Computed values

| crystal | symmetry | system | theory | remark | volume [A^3/atom] | expt. |
|---|---|---|---|---|---|---|
| C15 TaCo₂ | - | - | r2SCAN-L | - | 12.7 | volume 12.59 Å³/atom (diffraction) |
| ordered CdTe₀.₇₅S₀.₂₅ | Amm2, No. 38 | - | r²SCAN | doubtful: two programs disagree under PBEsol | 34.2 | - |
| MgK₂ZnF₆ | Fm3̄m, No. 225 | - | r²SCAN | - | 12.9 | - |
| TiNb2Mo3 | Cmm2 | +2.4% biaxial strain in the (100) plane | r²SCAN | - | 17.0 | - |
| P₂OS₂ | C2/m, No. 12 | - | MACE-MPA-0+D3(BJ) (machine-learned potential) | - | 18.3 | - |
| C₁₄H₁₀N₄O₄ | P1̄, No. 2 | - | r2SCAN+D3(BJ) | - | 10.1 | volume 10.53 Å³/atom (298 K, diffraction) |
| Fr4K2ICl5 | P-3m1 | at 4 GPa | r²SCAN | - | 35.5 | - |
| Mn8Si | I4/mmm | - | PBEsol | - | 10.5 | - |
| C15 LaIr₂ | - | - | HSE06 | - | 18.8 | volume 18.92 Å³/atom (diffraction) |
| SrCr₄S₇ | P2₁, No. 4 | - | r²SCAN | - | 18.9 | - |
| KCrS₂O₈ | P3̄, No. 147 | - | PBEsol+U | - | 12.6 | - |
| Sc₄Ir₅Zn | P4/mmm, No. 123 | - | r²SCAN | - | 15.9 | - |
| MgFeGaO₄ | Imma, No. 74 | - | r2SCAN+U | - | 10.6 | - |
| tetragonal SiS2 | I-42d | - | r²SCAN | - | 22.3 | volume 21.34 Å³/atom (diffraction) |
| Na₃Ba₃AsSb₂ | P6̄2m, No. 189 | - | MS1 | - | 34.1 | - |
| Au₃Sn₃Bi | R3̄, No. 148 | - | SevenNet-l3i5 (machine-learned potential) | doubtful: it relaxed to a cell whose proportions differ from the given one's by over 8% | 27.5 | - |
| AgZnCl₃ | Cmc2₁, No. 36 | - | LDA | - | 21.0 | - |
| In₄GaB₂P₇ | Imm2, No. 44 | +1% equibiaxial strain in (010) | r²SCAN | - | 20.6 | - |
| LiCuS | P6̄m2, No. 187 | - | PET-OMat-S (machine-learned potential) | - | 15.6 | - |
| Sc₂SbS₅ | P1̄, No. 2 | - | r2SCAN+rVV10 | - | 23.0 | - |
| BaMgHgBi₂ | P3m1, No. 156 | - | r2SCAN+rVV10 | - | 33.9 | - |
| PdSe2 | Pa-3 | - | r²SCAN | - | 20.3 | PdSe2 (Pbca): volume 21.20 Å³/atom (diffraction) |
| AlPS4 | I-4 | - | r²SCAN | - | 22.7 | AlPS4 (P222): volume 23.99 Å³/atom (diffraction) |
| Sr₂W₂N₅ | C2/m, No. 12 | - | PBEsol | - | 15.4 | - |
| ZrPt₅Co₂ | I4/mmm, No. 139 | - | r²SCAN | - | 14.9 | - |
| In2Ga3P4Sb | R3m | -0.8% biaxial strain in the (0001) plane | r2SCAN+D3(BJ)-ATM | - | 23.6 | - |
| Sc₄AsTe₃ | Cmmm, No. 65 | - | r2SCAN+rVV10 | - | 24.0 | - |
| Mg₆Ag₂Ga | Immm, No. 71 | - | r²SCAN | - | 20.5 | - |
| NbV4Rh | F-43m | +1.5% uniaxial strain along [001] | PBEsol | - | 14.0 | - |
| NiO | Fm3̄m, No. 225 | +0.8% equibiaxial strain in (001) | revTPSS | not the ground state | 9.3 | unstrained NiO (Fm-3m): volume 9.11 Å³/atom (diffraction) |
| Ba₅Bi₂OS | P4/mmm, No. 123 | - | r²SCAN | - | 37.5 | - |
| CaAlO(BO3) | Ccc2 | - | r²SCAN | - | 12.9 | volume 12.89 Å³/atom (diffraction) |